Calculated properties

According to r2SCAN with HSE06 band edges, a zinc-for-gallium substitution in magnesium gallium oxide (MgGa4O7) [C2/c] (8f (0.12, 0.44, 0.71)) has a no-phonon line energy for electron trapping by the defect in charge state 0 of 2.84 eV, a reorganisation energy λ for electron capture by a centre of charge 0 of 1.05 eV, a mean phonon energy ħω for electron capture at q = 0 of 57 meV, a lower bound on the HR factor for electron capture at charge 0 of 18.5, a classical barrier for nonradiative electron capture in the 0 charge state of 0.76 eV and an emission maximum assuming radiative electron capture by a center of charge 0 of 1.79 eV.

According to HSE06 + spin-orbit coupling, holes in elpasolite Rb2KGaF6 (remark: The holes are so heavy that they may hop rather than move in bands, which the calculation assumes) has a Seebeck coefficient S at T = 300 K and doping concentration 1e+18 cm⁻³ of 852 uV/K, a Seebeck coefficient S at T = 300 K and doping concentration 1e+19 cm⁻³ of 654 uV/K, a Seebeck coefficient S at T = 300 K and doping concentration 1e+20 cm⁻³ of 455 uV/K and a Seebeck coefficient S at T = 300 K and doping concentration 1e+21 cm⁻³ of 257 uV/K.

According to r²SCAN, MoCrRh6 [P4/mmm] has an electric field gradient (EFG) Vzz at molybdenum nuclei of -1.21 ×10²¹ V/m², an electric field gradient asymmetry η at the molybdenum nucleus of 0.00, an abs(CQ) for Mo of 0.643 MHz, a position of the highest-frequency peak in the molybdenum NQR spectrum of 0.193 MHz, an electric field gradient (EFG) Vzz at chromium nuclei of 0.11 ×10²¹ V/m² and an electric field gradient asymmetry η at the chromium nucleus of 0.00.

According to DD-RSH-CAM, an iron-for-erbium substitution in cesium erbium cadmium telluride (CsErCdTe3) [Cmcm] (remark: 4f levels left out) has a (0/-) defect level above the top of the valence band of 0.35 eV and a (0/-) defect level below the bottom of the conduction band of 2.21 eV.

According to r²SCAN, the Y-Rh-Ir-Ga compound Y2RhIr3Ga4 [P-4m2] has a gallium 4s occupation number per atom of 1.1, a centre of gravity of the occupied Ga 4s states with respect to the Fermi energy of -7.23 eV, a gallium 4p occupation number per atom of 2.2 and a centre of gravity of the occupied Ga 4p states with respect to the Fermi energy of -3.55 eV.

According to HSE06, tungsten dinitride [P-6m2] (-1.2% isotropic strain within the (10-10) plane) has a computed bandgap energy of 1.59 eV.

At the r²SCAN level, calcium palladium silicide (Ca2PdSi3) [P6/mmm] shows an electric field gradient (EFG) Vzz at palladium nuclei of 18.0 ×10²¹ V/m², an electric field gradient asymmetry η at the palladium nucleus of 0.00, an abs(CQ) for Pd of 287 MHz, a position of the highest-frequency peak in the palladium NQR spectrum of 86.0 MHz, an electric field gradient (EFG) Vzz at silicon nuclei of -2.39 ×10²¹ V/m² and an electric field gradient asymmetry η at the silicon nucleus of 0.47.

According to r²SCAN, SrPd2As2 [I4/mmm] has a plasma frequency ωp of 4.8 eV, a square root of the mean-square Fermi velocity of 0.70 ×10⁶ m/s, a ħω_ln of 7.7 meV, an Allen–Dynes root-mean-square phonon frequency ω2 of 11 meV, an EPC constant λ × second moment of the phonon energy ⟨ω²⟩ of 83 meV² and a phonon energy at which the cumulative electron-phonon coupling λ(ω) reaches half its total of 6.6 meV.

According to r²SCAN, the Sc-Rh compound Sc2Rh [Fddd] has a ρλ figure of merit along the worst transport axis of 29.3 ×10⁻¹⁶ Ω m² and a current spin polarization of -26 %.

According to LDA, Ge2SSe2Te [P3m1] (remark: without LO-TO splitting) has a highest phonon wavenumber at q = 0 (without LO–TO splitting) of 336 cm⁻¹.

According to r²SCAN, the La-Pd-Zn-Al compound La2PdZn4Al3 [P-4m2] has an abs(CQ) for Pd of 156 MHz and a position of the highest-frequency peak in the palladium NQR spectrum of 46.7 MHz.

According to HSE06+D3(BJ), Ge2S3Se [P1] has a computed bandgap energy of 2.64 eV.

According to r2SCAN+U, strontium gallium molybdenum oxide (Sr4GaMoO8) [Cmmm] has an E_above_hull of 0.0 meV atom⁻¹ and a theoretical density of 5.56 g cm⁻³.

According to r²SCAN, vanadium iridium boride (VIrB3) [Cmcm] has an optical reflectivity R at 450 nm of 52 %, an optical reflectivity R at 550 nm of 51 %, an optical reflectivity R at 633 nm of 53 % and an optical reflectivity R at 650 nm of 53 %.

At the r²SCAN level, bismuth rhenium oxide (BiRe3O12) [R3c] shows a heat of formation of -1.64 eV atom⁻¹.

At the r2SCAN + spin-orbit coupling level, the Fe-Ni-Pd compound Fe2Ni3Pd4 [C2/m] shows a spin magnetization of 0.99 T.

At the r²SCAN level, barium hexafluorotitanate [R-3] shows a hole eff. mass (ab plane) of 11 mₑ and a hole effective mass along the c axis of 7.8 mₑ.

According to r²SCAN, Ta2GeC [P6_3/mmc] has a C_abs/V of a small sphere in water (400–700 nm) of 13 μm²/μm³ and a C_abs/V of a small sphere in water (700–1350 nm) of 4.5 μm²/μm³.

According to vdW-DF-cx, fluorine [R-3m] (at a pressure of 1 GPa) has an average volume per atom of 14.7 Å³/atom.

At the r²SCAN level, Y3ScNi8 [R3m] shows a nearest-neighbour Ni–Ni distance of 2.46 angstrom, a shortest Y–Ni bond length of 2.85 angstrom and a shortest Sc–Ni bond length of 2.86 angstrom.

According to r²SCAN, V4C2PS [P-6m2] has an interband ε2 at 0.5 eV of 103, an interband ε2 at 0.75 eV of 67, an interband ε2 at 1 eV of 47, an interband ε2 at 1.25 eV of 25, an interband ε2 at 1.5 eV of 17 and an interband ε2 at 2 eV of 18.

At the PBEsol level, Li2ScO6Cl [R-3] shows a computed bandgap energy of 1.51 eV.

At the r2SCAN+U level, FePa(PO4)2 [P-1] shows a theoretical density of 5.19 g cm⁻³.

At the PBEsol level, manganese bismuth telluride [R-3m] shows an average volume per atom of 30.4 Å³/atom. Experimentally, Bi2MnTe4 (R-3m) has a volume of 31.69 Å³/atom (diffraction).

According to PET-OMat-S (machine-learned potential), Zr2Si3C4Ge [R3m] (at 6 GPa) has a lowest optical phonon frequency at Γ (imaginary shown as negative) of 42.38 cm⁻¹.

According to PBEsol, BaSrPd2P2 [P-3m1] has a lowest optical phonon frequency at Γ (imaginary shown as negative) of 72.16 cm⁻¹.

According to r²SCAN, Li2Sc2SiS6 [Cc] has a θD^el of 304.0 K.

At the HSE06 level, monoclinic hafnium oxide [P2_1/c] shows a computed minimum direct band gap of 5.76 eV. Measurements on HfO2 (P21/c) find a smallest direct gap of 5.61 eV (monoclinic, powder, 300 K, diffuse reflectance).

At the derived from the RPA on the volume (on r2SCAN's orbitals) level, MgB2O4 [Pbcn] shows a density (RPA) of 2.694 g cm⁻³.

At the r²SCAN level, Ca2InGaPN [Imm2] shows an average volume per atom of 21.1 Å³/atom.

At the PBEsol level, MoNi4 [I4/m] shows a bulk elastic modulus of 252 GPa.

At the r²SCAN level, lanthanum nickel antimonide (LaNiSb2) [P4/nmm] shows an interband ε2 at 0.5 eV of 77, an interband ε2 at 0.75 eV of 45, an interband ε2 at 1 eV of 26, an interband ε2 at 1.25 eV of 15, an interband ε2 at 1.5 eV of 12 and an interband ε2 at 2 eV of 12.